First-principles data

At the r2SCAN+U level, Fe2V3P6O24Te (P1, triclinic) shows a distance between the nearest phosphorus and oxygen atoms of 1.50 angstrom, a distance between the nearest vanadium and oxygen atoms of 1.88 angstrom, a distance between the nearest iron and oxygen atoms of 2.09 angstrom and a distance between the nearest oxygen and tellurium atoms of 2.10 angstrom.
According to r2SCAN, Hf3Ir2Sn3 (P-62m, hexagonal) has a 400–700 nm absorption cross section per volume of a sphere in water in the small-particle limit of 12 μm²/μm³ and a 700–1350 nm absorption cross section per volume of a sphere in water in the small-particle limit of 4.2 μm²/μm³.
According to r2SCAN, Sr3Al3N5 (P-1, triclinic) has a stiffness coefficient c24 of 3.1 GPa, a stiffness coefficient c25 of 0.0 GPa, a stiffness coefficient c26 of 22.7 GPa, a stiffness coefficient c34 of 7.6 GPa, a stiffness coefficient c35 of -28.1 GPa and a stiffness coefficient c36 of -2.3 GPa.
According to r2SCAN, ZrCo6Ga6 (Immm, orthorhombic) has a shear modulus of 86.2 GPa, a Young modulus of 217 GPa, a Poisson's ratio (μ) of 0.26, a density of 8.26 g/cm^3, an incompressibility K of 152 GPa and a universal anisotropy factor A_U of 0.23.
According to HSE06, K2Li2SeTe (P4mm) (+1.2% uniaxial strain along [110]) has a calculated direct gap E_g,dir of 3.229 eV, a total energy per atom referenced to zero strain of 0.479 meV atom⁻¹ and a uniaxial stress (+ tensile, − compressive) of 0.466 GPa.
According to r2SCAN, AgHf4S8 (F-43m) has an interband contribution to ε_2 at 3 eV of 8.8 and an interband contribution to ε_2 at 5 eV of 3.7.
According to r2SCAN+rVV10 with HSE06 band edges, a lithium atom occupying a cadmium lattice site (Li_Cd) in Cu2CdGeTe2Se2 (C2, monoclinic) has a trap level E_t − E_v (-/0) of 0.04 eV and a trap depth E_c − E_t (-/0) of 0.75 eV.
According to r2SCAN, LiYGe2O6 (C2/c, monoclinic) has an occupation n_4d per Y atom of 1.1, a barycentre of the filled part of the Y 4d band referenced to the valence band edge E_v of -2.36 eV, an occupation n_4s per Ge atom of 0.5, a barycentre of the filled part of the Ge 4s band referenced to the valence band edge E_v of -6.85 eV, an occupation n_4p per Ge atom of 1.0 and a barycentre of the filled part of the Ge 4p band referenced to the valence band edge E_v of -3.59 eV.
According to r2SCAN, CaMgPd2Ga2 (P-3m1, trigonal) has a L* value of 90, a color coordinate a* of -8, a CIE 1976 b* coordinate of 26 and a chroma C* of 27.
According to r2SCAN+U+rVV10, K6Li2MnMo6O24·12H2O (R-3m, rhombohedral) has an E_form of -1.62 eV/atom.
According to HSE06, SrU2S5 (P21/c, monoclinic) has a calculated lowest direct bandgap of 1.67 eV.
At the r2SCAN+rVV10 level, Pb4Ti2Sb2O13 (Imm2, orthorhombic) shows a density of 8.12 g/cm^3, an energy relative to competing phases of -30 meV atom⁻¹ and a cohesive energy per atom of 5.18 eV/atom.
According to PBEsol, RbCdInBr6 (P312, trigonal) has a volume per atom of 36.1 A^3/atom.
At the r2SCAN+U level, KFeF4 (Pnma, orthorhombic) shows an n-type DOS effective mass of 42 m_e, an effective density of states in the conduction band at 300 K of 6.8e+21 cm^-3, an energy separation to the next conduction band of the same spin of 0.00 eV, an effective mass of a hole (m*_h) of 5.4 m_e, a hole density-of-states effective mass of 7.1 m_e and an effective density of states at the valence band edge at 300 K of 4.8e+20 cm^-3.
According to r2SCAN, Ag2Cr2O7 (P-1, triclinic) has a volume per atom of 13.3 A^3/atom. In experiments on it, the volume is 13.74 Å³/atom (diffraction).
At the HSE06 level, CaN2I2 (C2/m) shows a calculated VBM–CBM gap of 4.89 eV.